In11Rb8 [R-3c] was studied in r²SCAN, where its formation energy equals -0.27 eV/atom.
LaNi2Ga4 [Pnma] was studied in r²SCAN, where its field gradient Vzz (La) equals 4.52 ×10²¹ V/m², its field gradient's asymmetry (La) equals 0.41, its quadrupole coupling size (La) equals 22.5 MHz and its highest NQR line (La) equals 4.74 MHz.
Within DFT-LDA, HgNi [Pm-3m] is found to have a density of states within about 0.2 eV of the Fermi level of 0.589 states/eV per atom and a mean Fermi velocity of 5.656 10⁵ m/s.
Within r²SCAN, Al2Hf6Pt [P-62m] is found to have a states at Fermi level with spin-orbit coupling of 0.71 per eV per atom and a cohesive energy with spin-orbit coupling of 5.91 eV/atom.
Cl5CuRbTl2 [I422] was studied in r²SCAN+U+rVV10, where its field gradient Vzz (Tl) equals -9.45 ×10²¹ V/m², its field gradient's asymmetry (Tl) equals 0.18, its field gradient Vzz (Cu) equals -17.4 ×10²¹ V/m², its field gradient's asymmetry (Cu) equals 0.08, its quadrupole coupling size (Cu) equals 92.6 MHz and its highest NQR line (Cu) equals 46.3 MHz.
Within r²SCAN+U shifted to the HSE06 gap, Ca2MnO3 [Immm] is found to have a refractive index at long wavelengths of 1.91, an electronic permittivity of 3.64, a refractive index at 589 nm of 1.94, a birefringence at long wavelengths of 0.017, a birefringence at 589 nm of 0.020 and a Abbe number of 36.
Within GGA-PBEsol, CaPdF6 [Fm-3m] is found to have a lowest optical phonon at the zone centre (negative if imaginary) of -51.05 cm⁻¹, a mean electronic relative permittivity of 2.360, a long-wavelength refractive index (mean over directions) of 1.536 and a birefringence (extraordinary less ordinary index) of 0.000.
CrGaNiO4 [P4_122] was studied in HSE, where its sizes of the largest moments within atomic spheres (Cr) equals 2.45 μB and its sizes of the largest moments within atomic spheres (Ni) equals 1.70 μB.
Hf4Mg3O12Sr [R3] was studied in r²SCAN, where its bulk modulus equals 167 GPa.
Within MACE-MPA-0 (machine-learned potential), Li2STe3Tl2 [C2] (+1% (001) biaxial strain, out-of-plane dimension fixed) (remark: without LO-TO splitting) is found to have a highest zone-center phonon frequency of 327 cm-1.
Within PBEsol+DMFT at 600 K, Mg2S5V3 [C2/m] (double counting: following, bands: pbesol, kelvin: 600) is found to have a magnetic ions' share of the states at the poorer edge of the gap by DMFT, taken as 0 if there is no gap or a wide band sets it of 82 %.
Within r²SCAN, Al5Si6Sr4 [Cmc2_1] is found to have a states at the Fermi level of 0.28 per eV per atom.
A vacant Na site (Va_Na) in BeNa2O4Si [P2_1/c] (Wyckoff 4e, x = 0.26, y = 0.68, z = 0.14) was studied in HSE (remark: further charges may be stable), where its transition level above valence band (0/-1) equals 0.66 eV and its transition level below conduction band (0/-1) equals 5.86 eV.
Within HSE, SZn [Pa-3] is found to have a calculated least direct gap of 2.35 eV. Experimentally, SZn (sphalerite, F-43m) has a band gap of 3.54 eV (298 K).
Within r²SCAN+U, F2FeNaO6P2 [P2_1/c] is found to have an energy above hull of 0.0 meV/atom and a density of 3.08 g/cm³.
MnCr2GeS6 [R3] (R3 order with 38% unlike pairs) was studied in HSE, where its largest spin moment on one atom equals 4.434 μB.
A two-dimensional crystal of BSe2Ta2 [R-3m] (1 ML) was studied in rVV10, where its cleavage energy equals 0.50 J/m2.
Within r²SCAN, MgN5O2P3Sr [P2_1/c] is found to have a gap slope with pressure of 40.3 meV/GPa, a calculated gap slope with log volume of -4.21 eV, a calculated least direct gap slope with log volume of -4.21 eV and a hydrostatic bulk modulus of 104 GPa.
Within MACE-MPA-0 (machine-learned potential), GePb2S4 [P2_1/m] is found to have a volume of 26.2 Å³/atom. As measured, GePb2S4 (P21/c) has a volume of 25.22 Å³/atom (diffraction).
Within r²SCAN with HSE06 band edges, N substituting for O (N_O) in tetragonal LaO4V [I4_1/amd] is found to have an emission width at 300 K (hole capture at charge -1) of 0.64 eV.
DyK2NpO6 [Fm-3m] was studied in r²SCAN, where its nearest neighbours (Np–O) equals 2.01 Å, its nearest neighbours (Dy–O) equals 2.24 Å and its nearest neighbours (K–O) equals 3.01 Å.
GeTa2O6 [C2/c] was studied in r²SCAN, where its density equals 7.77 g/cm³ and its cohesive energy equals 6.78 eV/atom.
Within r²SCAN, a neutral Ba vacancy in BaGeTeO6 [P-6c2] (Ba-rich) is found to have a unrelaxed formation energy of 13.06 eV and a change of net moment of 2 μB.
tantalum nitride (100) [Fm-3m]/lithium peroxide (10-12) [P6_3/mmc] was studied in r²SCAN+rVV10 (remark: this method failed a lab check: work of separation), where its work of separation equals 6.35 J/m².
Ca2CoO6W [R3] was studied in r²SCAN+U, where its hole mass (in the ab plane) equals 3.3 m_e and its hole mass (along c) equals 6.8 m_e.
calcium manganite (010) [Pnma]/zinc thiogallate (100) [I-4] was studied in r²SCAN+rVV10, where its work of separation equals 0.376 J/m², its shortest distance across equals 2.45 Å and its interface dipole equals 1.32 eV.
C5V2W3 [P-6m2] was studied in HSE, where its calculated band gap equals 0.00 eV.
alpha-AgO4S [C2/c] was studied in r²SCAN shifted to the HSE06 gap, where its refractive index at long wavelengths equals 2.46, its electronic permittivity equals 6.07, its birefringence at long wavelengths equals 1.118, its birefringence at 589 nm equals 6.498 and its onset of direct absorption at 1 per μm equals 1.97 eV.
C16H24MnN6O10S4 [P-1] was studied in HSE, where its calculated least direct gap equals 3.48 eV.
Within r²SCAN, AgAl2Zr [P4/mmm] is found to have a states at the Fermi level per eV per atom of its element (Zr 4d) of 0.83, a states at the Fermi level per eV per atom of its element (Ag 4d) of 0.071 and a states at the Fermi level per eV per atom of its element (Al 3p) of 0.18.
Within PET-OMat-S (machine-learned potential), Fe3SnGe [R-3m] is found to have a bulk modulus of 106 GPa.
Within r²SCAN + SOC, electron carriers in αII-O5PV is found to have a Seebeck coefficient at 300 K (doping 1e+18 per cm³) of -703 μV/K, a Seebeck coefficient at 300 K (doping 1e+19 per cm³) of -504 μV/K, a Seebeck coefficient at 300 K (doping 1e+20 per cm³) of -308 μV/K and a Seebeck coefficient at 300 K (doping 1e+21 per cm³) of -130 μV/K.